According to r2SCAN, BaAl₂O(BO₃)₂ (R32) has a volume of 15 Å³ per atom.
According to r2SCAN, Ag4Mg5Al (P4/mmm) has a volume of 18 Å³ per atom.
At the r2SCAN level, Gd₅Tc₂O₁₂ (C2/m) shows a volume of 14 Å³ per atom.
According to r2SCAN, Sr₃HfSnO₇ (I4mm) has a volume of 14 Å³ per atom.
According to r²SCAN+rVV10, HgIn6Te4 (P-1) has a volume of 30 Å³ per atom.
According to r2SCAN, Ba₆PdPtAg₂ (P2₁/c) has a volume of 41 Å³ per atom.
According to PET-MAD-S 1.6+D3(BJ) (machine-learned potential), AsS₃F (Pc) has a volume of 24 Å³ per atom.
According to r2SCAN, CdAsP (P4₁22) has a volume of 24 Å³ per atom.
According to HSE06, Ni₈Sb₂P (C2/m) has a volume of 12 Å³ per atom.
At the r²SCAN+rVV10 level, InSbTe (R3̄m) shows a volume of 35 Å³ per atom.
According to AM05, In4AuCu (I422) has a volume of 21 Å³ per atom.
According to HSE06, Zr₅Ga₂C₃ (R3̄m) has a volume of 16 Å³ per atom.
At the PBEsol level, TiNb₃Ga₄ (Pmm2) shows a volume of 16 Å³ per atom.
At the r2SCAN level, Sr₅Si₃ (I4/mcm) shows a volume of 32 Å³ per atom. Experimentally, it has a volume of 32.17 Å³/atom (298 K, diffraction).
According to r2SCAN, FePd6Cu3 (P21/m) has a volume of 14 Å³ per atom.
At the PBEsol level, AgGaSeSO₈ (C2/m) (ordered, space group C2/m, 100% unlike pairs) shows a volume of 13 Å³ per atom.
At the r2SCAN level, ThGeS (I4/mmm) shows a volume of 23 Å³ per atom. When it is measured, the volume is 22.18 Å³/atom (diffraction).
At the r2SCAN level, Fe₂WGa (Fm3̄m) shows a volume of 13 Å³ per atom.
At the r²SCAN+rVV10 level, PtPdSe₄ (P2₁/c) shows a volume of 22 Å³ per atom.
According to PBEsol, BaNb₂F₆ (P3̄1m) has a volume of 15 Å³ per atom.
According to r²SCAN+rVV10, BaGa₂I₆ (R3) has a volume of 43 Å³ per atom.
According to r²SCAN+rVV10, BaBiTe2F (P4/nmm) has a volume of 31 Å³ per atom.
At the r2SCAN level, Sb₃GaP₄ (Pm) shows a volume of 26 Å³ per atom.
According to r2SCAN, Ag₅CuF₈ (I4̄) has a volume of 13 Å³ per atom.